Simulation summary

Q: What does r2SCAN give for the Sr 3d XPS peak of SrCa2Sn9 (P4/mmm, tetragonal) (reference: strontium, in space group 225)?
A: The binding energy from the Fermi level is 132.90 eV, the binding energy shift is -1.30 eV, the initial state part of the shift is -1.40 eV and the screening part of the shift is 0.10 eV.

Task: estimate the r2SCAN result for La2PtGe6 (C2/m).
Answer: states at Fermi level with spin-orbit coupling 0.22 per eV per atom

Task: estimate the SevenNet-l3i5 (machine-learned potential) result for NbTa2Ru3 (Cmmm).
Answer: highest zone-centre vibration of the computed cell 179.8 cm⁻¹

Task: estimate the HSE06 result for Ba2MgTeO6 (Fm-3m).
Answer: computed band gap 3.94 eV

Task: estimate the r2SCAN shifted to the HSE06 gap+SOC result for NaNpTiO6 (P-31c).
Answer: onset of direct absorption at 1 per μm 2.82 eV, computed onset above band gap 0.06 eV, onset of direct absorption at 10 per μm 3.83 eV, direct absorption at 589 nm 0.00 per μm and efficiency of an ideal solar cell 0.5 μm thick by direct absorption 6.3 %

When Bi0.5Sb1.5Te3 (alloy, R-3m) is measured, the bulk modulus is 43.7 GPa (initial sample before powdering, 4 mass% excess Te, ultrasonic).
Task: estimate the r2SCAN+rVV10 result for BiSb3Te6 (R3m, rhombohedral).
Answer: bulk modulus 31 GPa

Q: What does r2SCAN give for Ba2SrCdS4 (Cmmm) (remark: without LO-TO splitting)?
A: The highest zone-center phonon frequency is 267 cm⁻¹.

As measured, K2WO4 (C2/m) has a volume of 18.36 Å³/atom (diffraction).
Q: What does PET-OMATPES (a learned potential that was trained on r2SCAN), at its own relaxed structure and not DFT's give for dipotassium tungstate (C2/m, monoclinic)?
A: The volume is 18.3 Å³ per atom.

Task: estimate the r2SCAN result for the luzonite-type In0.25Ga0.75P(110) surface (P-43m, cubic) (terminated by InGaP2 over P, from the bulk band edges).
Answer: surface electron affinity 3.75 eV

Task: estimate the r2SCAN+rVV10 result for the C16H20Cl2FeMnN6O2(01-2) surface (P-1, triclinic) (terminated by HN over half a plane of H, CH and C3H).
Answer: outer atoms move out from slab middle (N) 0.16 Å and outer atoms move out from slab middle (H) 0.07 Å

Q: What does r2SCAN give for BaSn2Bi (Cm, monoclinic)?
A: The volume is 33.4 Å³ per atom.

Task: estimate the BLYP result for L12 LaPd3.
Answer: formation energy -0.86 eV per atom

Task: estimate the r2SCAN result for LaNiSn (Pnma, orthorhombic).
Answer: rms displacement along one axis at 0 K (La) 0.037 Å, rms displacement along one axis at 0 K (Ni) 0.051 Å and rms displacement along one axis at 0 K (Sn) 0.037 Å

Task: estimate the r2SCAN result for Rb3KIn4P4H4 (R3m) (remark: doubtful: two programs disagree under PBEsol).
Answer: hole mass (harmonic mean over directions) 0.270 m_e

Task: estimate the r2SCAN+SOC result for CoPdPt2 (R-3m, rhombohedral).
Answer: magnetic anisotropy constant 9.95 MJ/m³, magnetic anisotropy energy 3.6 meV per magnetic atom, magnetic anisotropy field 40 T, magnetic hardness parameter 5.70, bound on the energy product 77 kJ/m³ and spin magnetisation 0.62 T

Q: What does r2SCAN give for Rh4CuAl3 (Pmmm, orthorhombic)?
A: The elastic constant (C11) is 336 GPa, the elastic constant (C12) is 154 GPa, the elastic constant (C13) is 154 GPa, the elastic constant (C22) is 367 GPa, the elastic constant (C23) is 119 GPa and the elastic constant (C33) is 368 GPa.